Al₂PAs [No. 26], uniaxial strain ε = +0.5% along [100]
functional: GLLB-SC
theoretical min. direct gap: 2.991 eV

BaSrO₄ [No. 5], using the SrCaO₄ cell parameters
functional: HSE06
theoretical min. direct gap: 4.304 eV

ZrZnO₃ [No. 140]
functional: TASK
theoretical min. direct gap: 2.090 eV

scheelite-type VLuO₄ [No. 88]
functional: DD-RSH-CAM
theoretical min. direct gap: 5.549 eV
observed: VLuO4 (I41/amd): band gap = 3.76 eV (optical absorption)